Calculated properties

crystal  symmetry  functional  highest spin moment in any atom-centred sphere [Bohr magnetons]  experiment
CeMnO6Pb2  C2/m, #12  r2SCAN+U  2.62  -
MnAl2I6Br2  C2/m  r2SCAN+U+rVV10  4.62  -
Ta3VFe2  P4/mmm  DFT-r2SCAN  1.48  -
Ce2In8Rh  P4/mmm, #123  DFT-r2SCAN  0.96  ordered moment = 0.55 μB (alternating CeRhIn5 and CeIn3 layers, for Ce, neutron scattering)